Q: What does the learned potential PET-MAD, at its own relaxed structure and not DFT's give for HfPtCu (Pnma)?
A: The equilibrium volume predicted by a machine-learned interatomic potential is 16.21 Å^3/atom, the MLFF-predicted E_form after MLFF relaxation is -0.775 eV atom⁻¹ and the ΔE_MLIP vs. competing phases (all phases MLIP-relaxed) is 47 meV per atom.

Task: estimate the the learned potential PET-MAD, at its own relaxed structure and not DFT's result for LaLi3K2O4 (P-1).
Answer: equilibrium volume predicted by a machine-learned interatomic potential 14.71 Å^3/atom, MLFF-predicted E_form after MLFF relaxation -2.175 eV atom⁻¹ and ΔE_MLIP vs. competing phases (all phases MLIP-relaxed) 60 meV per atom

Task: estimate the the learned potential PET-OMATPES, at its own relaxed structure and not DFT's result for PdFeTe (P4/nmm).
Answer: equilibrium volume predicted by a machine-learned interatomic potential 19.01 Å^3/atom, MLFF-predicted E_form after MLFF relaxation -0.003 eV atom⁻¹ and ΔE_MLIP vs. competing phases (all phases MLIP-relaxed) 254 meV per atom

Task: estimate the the learned potential PET-OMat, at its own relaxed structure and not DFT's result for AuIrHo4 (I422).
Answer: equilibrium volume predicted by a machine-learned interatomic potential 24.79 Å^3/atom, MLFF-predicted E_form after MLFF relaxation -0.594 eV atom⁻¹ and ΔE_MLIP vs. competing phases (all phases MLIP-relaxed) 126 meV per atom

Task: estimate the the learned potential PET-MAD, at its own relaxed structure and not DFT's result for Zr2PSe2 (R-3m).
Answer: equilibrium volume predicted by a machine-learned interatomic potential 23.40 Å^3/atom, MLFF-predicted E_form after MLFF relaxation -1.583 eV atom⁻¹ and ΔE_MLIP vs. competing phases (all phases MLIP-relaxed) -11 meV per atom

Q: What does the learned potential PET-MAD, at its own relaxed structure and not DFT's give for IrBaSb (P2_13)?
A: The equilibrium volume predicted by a machine-learned interatomic potential is 29.64 Å^3/atom, the MLFF-predicted E_form after MLFF relaxation is -0.761 eV atom⁻¹ and the ΔE_MLIP vs. competing phases (all phases MLIP-relaxed) is 88 meV per atom.

Task: estimate the the learned potential PET-OMATPES, at its own relaxed structure and not DFT's result for Sn2Mn2Cr2C (I4/mmm).
Answer: equilibrium volume predicted by a machine-learned interatomic potential 16.73 Å^3/atom, MLFF-predicted E_form after MLFF relaxation -0.075 eV atom⁻¹ and ΔE_MLIP vs. competing phases (all phases MLIP-relaxed) 44 meV per atom

Q: What does the learned potential PET-OMATPES, at its own relaxed structure and not DFT's give for IrCrScO6 (P-31c)?
A: The equilibrium volume predicted by a machine-learned interatomic potential is 10.98 Å^3/atom, the MLFF-predicted E_form after MLFF relaxation is -2.032 eV atom⁻¹ and the ΔE_MLIP vs. competing phases (all phases MLIP-relaxed) is 67 meV per atom.

Q: What does the learned potential PET-OMATPES, at its own relaxed structure and not DFT's give for Ga4Fe2Mn2Th (P4mm)?
A: The equilibrium volume predicted by a machine-learned interatomic potential is 16.47 Å^3/atom, the MLFF-predicted E_form after MLFF relaxation is -0.270 eV atom⁻¹ and the ΔE_MLIP vs. competing phases (all phases MLIP-relaxed) is 119 meV per atom.

Q: What does the learned potential PET-MAD, at its own relaxed structure and not DFT's give for Rb2Zr2S5 (Pmm2)?
A: The equilibrium volume predicted by a machine-learned interatomic potential is 29.14 Å^3/atom, the MLFF-predicted E_form after MLFF relaxation is -1.687 eV atom⁻¹ and the ΔE_MLIP vs. competing phases (all phases MLIP-relaxed) is 84 meV per atom.

Task: estimate the the learned potential PET-OMATPES, at its own relaxed structure and not DFT's result for ZrNi2Be (Pnma).
Answer: equilibrium volume predicted by a machine-learned interatomic potential 12.44 Å^3/atom, MLFF-predicted E_form after MLFF relaxation -0.456 eV atom⁻¹ and ΔE_MLIP vs. competing phases (all phases MLIP-relaxed) 6 meV per atom

Task: estimate the the learned potential PET-OMATPES, at its own relaxed structure and not DFT's result for U3Si2 (P4/mbm).
Answer: equilibrium volume predicted by a machine-learned interatomic potential 22.45 Å^3/atom, MLFF-predicted E_form after MLFF relaxation -0.239 eV atom⁻¹ and ΔE_MLIP vs. competing phases (all phases MLIP-relaxed) 93 meV per atom
Measurements on it find a formation enthalpy of -169.4 kJ/mol (direct-reaction calorimetry).

Task: estimate the the learned potential PET-MAD, at its own relaxed structure and not DFT's result for Ca2WH7 (Fmm2).
Answer: equilibrium volume predicted by a machine-learned interatomic potential 11.04 Å^3/atom, MLFF-predicted E_form after MLFF relaxation -0.375 eV atom⁻¹ and ΔE_MLIP vs. competing phases (all phases MLIP-relaxed) 31 meV per atom

Task: estimate the the learned potential PET-MAD, at its own relaxed structure and not DFT's result for Li2Sb (Cmcm).
Answer: equilibrium volume predicted by a machine-learned interatomic potential 19.88 Å^3/atom, MLFF-predicted E_form after MLFF relaxation -0.626 eV atom⁻¹ and ΔE_MLIP vs. competing phases (all phases MLIP-relaxed) 47 meV per atom
When Li2Sb (P-62c) is measured, the volume is 19.83 Å³/atom (diffraction).

Task: estimate the the learned potential PET-MAD, at its own relaxed structure and not DFT's result for Cu2LiS2 (R3m).
Answer: equilibrium volume predicted by a machine-learned interatomic potential 16.45 Å^3/atom, MLFF-predicted E_form after MLFF relaxation -0.623 eV atom⁻¹ and ΔE_MLIP vs. competing phases (all phases MLIP-relaxed) 23 meV per atom

Task: estimate the the learned potential PET-MAD, at its own relaxed structure and not DFT's result for Sn3Ir2RhCa3 (P-62m).
Answer: equilibrium volume predicted by a machine-learned interatomic potential 21.52 Å^3/atom, MLFF-predicted E_form after MLFF relaxation -0.651 eV atom⁻¹ and ΔE_MLIP vs. competing phases (all phases MLIP-relaxed) 46 meV per atom